First-principles data

CaIrZn₁₁ (space group #12) | r2SCAN | plasma frequency: 4.86 eV | rms Fermi velocity: 6.32 ×10⁵ m/s | resistivity times mean free path: 14.3 ×10⁻¹⁶ Ω m² | lowest plasma frequency: 3.93 eV | highest plasma frequency: 5.56 eV | resistivity times mean free path along best axis: 11.8 ×10⁻¹⁶ Ω m²
BaTiSi3O9 (space group P-6c2) | r2SCAN (remark: signs depend on the cell's orientation) | piezoelectric strain coefficient (d22): 0.1 pC/N
CoAgZn6 (space group P4/mmm) | r2SCAN | states at the Fermi level per eV per atom of its element (Co 3d): 0.43 | states at the Fermi level per eV per atom of its element (Ag 4d): 0.020 | states at the Fermi level per eV per atom of its element (Zn 3d): 0.004
Tl₅US₅ (space group #12) | r²SCAN+rVV10 | energy above hull: 52 meV/atom | cohesive energy: 3.79 eV/atom | density: 7.50 g/cm³ | formation energy with spin-orbit coupling: -0.721 eV/atom
Mg3Zn4O7 (space group Imm2), neutral Zn vacancy (site 2 of 2), 28-atom cell | LDA | net spin moment of the cell: 1.999 μB | largest spin moment on one atom: 0.331 μB
Ca₂Ag₃RuO₆ (space group #12) | r2SCAN | rms displacement along one axis at 0 K (Ag): 0.047 Å | rms displacement along one axis at 0 K (Ca): 0.049 Å | rms displacement along one axis at 0 K (Ru): 0.031 Å | rms displacement along one axis at 0 K (O): 0.056 Å
Sr₃Ir₂H₁₂ (space group #164) | r2SCAN | nearest neighbours (Ir–H): 1.66 Å | nearest neighbours (Sr–H): 2.58 Å
SnVO₄ (space group #65) | r²SCAN+U (remark: without scattering by spins) | lattice thermal conductivity along a at 300 K by the Boltzmann equation in r2SCAN+U: 22.43 W/(m K) | lattice thermal conductivity along b at 300 K by the Boltzmann equation in r2SCAN+U: 16.27 W/(m K) | lattice thermal conductivity along c at 300 K by the Boltzmann equation in r2SCAN+U: 28.22 W/(m K) | lattice thermal conductivity in its best direction at 300 K by the Boltzmann equation in r2SCAN+U: 28.22 W/(m K) | mean lattice thermal conductivity with one isotope of each element at 300 K by the Boltzmann equation in r2SCAN+U: 22.71 W/(m K)
Ca3Sn2N2 (space group P21/m) | r2SCAN | permittivity at 633 nm (ε1): 9.0 | permittivity at 633 nm (ε2): 8.9
Y2Cu4AlSi3 (space group P-4m2) | r2SCAN | field gradient Vzz (Y): 4.25 ×10²¹ V/m² | field gradient's asymmetry (Y): 0.62 | field gradient Vzz (Al): -2.46 ×10²¹ V/m² | field gradient's asymmetry (Al): 0.00 | quadrupole coupling size (Al): 8.72 MHz | highest NQR line (Al): 2.61 MHz
zinc-blende CuCl (space group F-43m) | HSE06+D3 | volume: 19 Å³ per atom [lab value: volume = 19.90 Å³/atom (diffraction)]
C₂H₂N₂S₂ (space group #61), P = 4.5 GPa | r²SCAN+D3(BJ) | volume: 11 Å³ per atom [lab value: C2H2N2S2 (Pbca) at ambient pressure: volume = 14.53 Å³/atom (296 K, diffraction)]
Fe₆PtPdNi₂ (space group #99), (001) biaxial strain, ε = -4.5% | r2SCAN | density of states within about 0.2 eV of the Fermi level: 0.632 states/eV per atom | spin polarisation near the Fermi level: -55.87 % | largest spin moment on one atom: 2.980 μB
RaCeN2 (space group P63/mmc) | r2SCAN | mean electron effective mass: 0.68 electron masses
TeS2 (space group R-3m), -3% biaxial strain in the (0001) plane | r²SCAN+D3(BJ) | volume: 24 Å³ per atom
PbTiF₆ (space group #225) | HSE06 | calculated smallest direct gap: 5.597 eV
Na₃Ca₃InP₄ (space group #186) | r2SCAN | elastic constant (C11): 64.6 GPa | elastic constant (C12): 39.2 GPa | elastic constant (C13): 19.0 GPa | elastic constant (C33): 85.7 GPa | elastic constant (C44): 17.6 GPa
BaZr₄(PO₄)₆ (space group #148), barium antisite on the zirconium site (Ba_Zr), 6c site (0, 0, 0.15) | r²SCAN with HSE06 band edges (remark: further charges may be stable) | transition level above valence band (-1/-2): 2.34 eV | transition level below conduction band (-1/-2): 4.09 eV
HfZrBi (space group #62) | r2SCAN | interband ε2 (0.5 eV): 55 | interband ε2 (0.75 eV): 42 | interband ε2 (1 eV): 27 | interband ε2 (1.25 eV): 24 | interband ε2 (1.5 eV): 22 | interband ε2 (2 eV): 20
NaCl-type TmBi | r2SCAN | superconducting temperature at other mu star without 4f moments (0.10): 0.00 K | superconducting temperature at other mu star without 4f moments (0.16): 0.00 K
Al₃GaN₂AsP (space group #8) | N12 | calculated band gap: 0.0 eV
Ca₂Pt₂In₃Ge (space group #8) | r2SCAN | states at Fermi level with spin-orbit coupling: 0.34 per eV per atom
In₅GaNAs₅ (space group #8) | r2SCAN | density: 5.708 g/cm³ | mean distance to the nearest neighbour: 2.423 Å | lattice constant a: 21.38 Å | lattice constant b: 4.139 Å | lattice constant c: 7.208 Å | β of the conventional cell: 109.6 °
La₂MgCu₄Si₃ (space group #115) | r2SCAN | bulk modulus: 97 GPa